| Formula | Symmetry | System | experiment | Method | Remark | Result |
|---|---|---|---|---|---|---|
| Hf₄Mn₃Cu | Pmmm | - | - | r2SCAN + spin-orbit coupling | - | orbital moment of Cu for a-axis magnetisation 0.011 μB; orbital magnetic moment of copper with spins along the b axis 0.009 μB |
| Zr₅Ga₂Sb | I4/mcm | - | - | r2SCAN meta-GGA | - | heat of formation -0.67 eV atom⁻¹ |
| FrCuAu₂S₂ | C2/m | - | - | r2SCAN+rVV10 shifted to the HSE06 gap | - | computed optical absorption onset relative to Eg 0.61 eV; E_onset (direct absorption, α = 10/μm) 3.12 eV; direct optical absorption coefficient α at λ = 589 nm 0.00 per μm; ideal solar conversion efficiency of a 0.5 micron thick PV cell without phonon-assisted absorption 6.5 % |
| Cd₄TeSe₂S | I4̄2m | In_{Cd} defect | - | r2SCAN+rVV10 with HSE06 band edges | - | (+/0) defect level above the top of the valence band 1.54 eV; (+/0) defect level below the bottom of the conduction band 0.02 eV |
| Ag₂Ga₂SeS₃ | C2 | P_{S} defect | - | r2SCAN, against HSE06's band edges | - | deepest defect level measured from the nearest band edge 0.99 eV; acceptor transition level relative to the valence band maximum 1.04 eV; classical barrier for nonradiative carrier capture 1.12 eV; peak position of the acceptor luminescence band 0.87 eV |
| 1L arsenene/CoSi₂(110) interface | - | - | - | r2SCAN+rVV10 | the sheet didn't stay whole | work per unit area to rigidly separate the interface 1.584 J m⁻²; interfacial separation d_int 2.309 angstrom; contact work function 5.074 eV; vacuum level (VL) shift due to the added sheet -0.770 eV |
| Cr2As | P4/nmm | - | - | r2SCAN meta-GGA | - | chromium 3d density of states at the Fermi energy per eV per chromium atom 0.55; arsenic 4s density of states at the Fermi energy per eV per arsenic atom 0.057; arsenic 4p density of states at the Fermi energy per eV per arsenic atom 0.23 |
| LaInSnGe | Pmmm | - | - | r2SCAN meta-GGA | - | density of states at the Fermi level with spin-orbit coupling 0.47 per eV per atom |
| Ni2In3 | P-3m1 | Ru substituting for Ni, 1 in 12 | - | MACE-MPA-0 (machine-learned potential) | - | ΔE_sub 0.37 eV |
| TiS₃ | Cmcm | -1.5% biaxial strain parallel to (010) | unstrained TiS3 (P21/m): volume = 18.12 Å³/atom (293 K, diffraction) | DFT-LDA | - | cell volume per atom 17.1 Å3/atom |
| C₁₉H₂₁NO₃ | P1 | - | - | r2SCAN+rVV10 | - | electric field gradient Vzz at N -8.81 ×10²¹ V/m²; ηQ(N) 0.12; modulus of the nitrogen nuclear quadrupole coupling e²Qq/h 4.35 MHz; frequency of the uppermost N NQR line 3.39 MHz |
| K5Se3 | I4/m | - | - | r2SCAN+rVV10 shifted to the HSE06 gap | - | RI at 589 nm (polarization ⊥ c) 1.94; c-axis refractive index at 589 nm 2.13 |
| InVO₂F₄ | P2/c | (100) slab | - | HSE06, as a correction to r2SCAN+rVV10 | - | E_vac − E_VBM (HSE06) 9.43 eV; E_vac − E_CBM (HSE06, most stable face) 6.15 eV |
| β-Al₀.₂₅In₀.₅Ga₁.₂₅O₃/β-Al₀.₅In₀.₅GaO₃ heterostructure (substrate: β-Al₀.₅In₀.₅GaO₃(2̄01)) | - | - | - | a dielectric-dependent hybrid + spin-orbit coupling | - | conduction-band offset (β-Al₀.₅In₀.₅GaO₃ minus β-Al₀.₂₅In₀.₅Ga₁.₂₅O₃) 0.125 eV; computed band gap of β-Al₀.₂₅In₀.₅Ga₁.₂₅O₃ 4.60 eV; computed band gap of β-Al₀.₅In₀.₅GaO₃ 4.69 eV |
| 15R-SiC | R3m | Cᵢ defect | - | r2SCAN with HSE06 band edges | - | photoluminescence linewidth at room temperature for recombination of a valence-band hole with the defect in charge state 0 0.52 eV |
| Sr₄TiN₄ | P1̄ | - | - | HSE06 hybrid DFT | - | computed smallest direct band-gap energy Eg,dir 2.13 eV; computed band-gap energy (incl. SOC) 1.94 eV |
| GdB2C2 | P4/mbm | - | - | r2SCAN meta-GGA | - | d(log moment)/d(log volume) 0.02; B 158 GPa |
| HfScAlOxNy glass (Hf:Sc:Al = 60:30:10, O:N = 69:31) | - | - | - | r2SCAN+rVV10 | a learned potential made the glass | minimum thermal conductivity at room temperature (Cahill-Pohl model) 0.99 W/m-K; Cahill minimum lattice thermal conductivity κ_min at high temperature 1.1 W/m-K; longitudinal sound velocity 5.24 km/s; transverse sound speed cT 2.78 km/s |
| NaTa₃N₅ | Cmcm | - | - | HSE06 + spin-orbit coupling | - | undoped Seebeck coefficient at room temperature in the density-of-states scattering model 7 μV K⁻¹; undoped Seebeck coefficient at 600 K in the density-of-states scattering model 12 μV K⁻¹; undoped Seebeck coefficient at 900 K in the density-of-states scattering model 20 μV K⁻¹ |
| tetragonal Rh₂MnSb | - | - | - | r2SCAN meta-GGA | has imaginary modes | lowest phonon frequency ω_min (imaginary shown as negative) -18 1/cm; maximum phonon wavenumber 238 1/cm |
| Ag₂Cr₂O₇ | P1̄ | - | - | HSE06 hybrid DFT | - | computed smallest direct band-gap energy Eg,dir 2.50 eV; computed band-gap energy (incl. SOC) 2.42 eV |
| ordered RuSn₀.₅Ge₀.₅ | P4/mmm | - | - | r2SCAN meta-GGA | - | ruthenium 4d density of states at the Fermi energy per eV per ruthenium atom 0.24; tin 5s density of states at the Fermi energy per eV per tin atom 0.036; tin 5p density of states at the Fermi energy per eV per tin atom 0.089; germanium 4s density of states at the Fermi energy per eV per germanium atom 0.057; germanium 4p density of states at the Fermi energy per eV per germanium atom 0.041 |
| Sr₃WO₅Cl₂ | Cmcm | - | - | r2SCAN meta-GGA | - | electric field gradient Vzz at W 39.5 ×10²¹ V/m²; ηQ(W) 0.03 |
| MgAg₄ | Immm | - | - | r2SCAN meta-GGA | - | electric field gradient Vzz at Mg -0.10 ×10²¹ V/m²; ηQ(Mg) 0.10; modulus of the magnesium nuclear quadrupole coupling e²Qq/h 0.469 MHz; frequency of the uppermost Mg NQR line 0.140 MHz |